Task: estimate the r2SCAN meta-GGA result for CeFeSiN (P4/nmm, #129).
Answer: V/N 14.9 Å³ per atom

Task: estimate the r2SCAN+rVV10 result for Sr6Ge2NS (P21/c, #14).
Answer: V/N 30.0 Å³ per atom

Task: estimate the DFT (PBEsol) result for Al2Ga4PAs5 (Pmm2, #25).
Answer: V/N 22.3 Å³ per atom

Task: estimate the r2SCAN+rVV10 result for C6H6AgNO2 (P21/c).
Answer: V/N 9.7 Å³ per atom
Measurements on C6H6AgNO2 (P21/c) find a volume of 10.20 Å³/atom (150 K, diffraction).

Task: estimate the r2SCAN meta-GGA result for the silver titanium molybdenum oxide AgTiMoO6 (P1, #1).
Answer: V/N 12.1 Å³ per atom

Task: estimate the rev-vdW-DF2 result for GeTe (Pmma, #51).
Answer: V/N 34.7 Å³ per atom
Experimentally, GeTe (Fm-3m) has a volume of 27.27 Å³/atom (diffraction).

Task: estimate the r2SCAN+rVV10 result for Pd2VTe3 (P21/m).
Answer: V/N 23.7 Å³ per atom

Q: What does r2SCAN meta-GGA give for the neptunium boride NpB6 (Pm-3m, #221)?
A: The V/N is 9.9 Å³ per atom.

Q: What does r2SCAN+rVV10 give for the lanthanum palladium arsenide LaPd2As2 (Fmmm, #69)?
A: The V/N is 19.3 Å³ per atom.

Task: estimate the DFT (PBEsol) result for MgZn4S5 (R3m).
Answer: V/N 19.8 Å³ per atom

Task: estimate the r2SCAN meta-GGA result for YSiBO5 (C2/c, #15).
Answer: V/N 9.0 Å³ per atom

Task: estimate the DFT (PBEsol) result for the Mn-Fe-Co-Ni compound MnFe3Co2Ni2 (Amm2, #38) (at 10 GPa).
Answer: V/N 10.2 Å³ per atom

Q: What does r2SCAN+rVV10 give for WSbO5 (P-1)?
A: The V/N is 12.4 Å³ per atom.

Q: What does r2SCAN meta-GGA give for the Gd-Au-Li compound GdAu2Li (Fm-3m, #225)?
A: The V/N is 20.5 Å³ per atom.

Task: estimate the r2SCAN meta-GGA result for Ra3Ba4AcCoHf7O24 (P3).
Answer: V/N 14.8 Å³ per atom

Q: What does r2SCAN+rVV10 give for PtO(SeO4) (P-1)?
A: The V/N is 11.9 Å³ per atom.

Q: What does r2SCAN meta-GGA give for the vanadium zinc carbide VZnC (P2/m, #10)?
A: The V/N is 10.8 Å³ per atom.

Q: What does r2SCAN meta-GGA give for the rubidium cerium uranium nitride Rb2CeUN4 (P2/m, #10)?
A: The V/N is 18.5 Å³ per atom.

Q: What does DFT-LDA give for the Sr-Mg-Al-In compound Sr2MgAlIn2 (P1, #1)?
A: The V/N is 27.0 Å³ per atom.

Task: estimate the r2SCAN meta-GGA result for the manganese carbide Mn2C (I4/mcm, #140).
Answer: V/N 9.4 Å³ per atom

Task: estimate the r2SCAN+D4 result for beta-NaFeO2-type MgSiN2.
Answer: V/N 10.5 Å³ per atom

Task: estimate the r2SCAN meta-GGA result for the protactinium oxide Pa2O5 (C2/c, #15).
Answer: V/N 16.5 Å³ per atom

Task: estimate the r2SCAN meta-GGA result for the Ca-Mg-Bi compound CaMg2Bi2 (P-3m1, #164) (-1.5% biaxial strain in the (0001) plane).
Answer: V/N 29.4 Å³ per atom
In the lab, unstrained CaMg2Bi2 (P-3m1) shows a volume of 29.76 Å³/atom (diffraction).

Q: What does r2SCAN meta-GGA give for the Ti-Mn-Cu compound Ti8MnCu3 (P4/mmm, #123)?
A: The V/N is 15.5 Å³ per atom.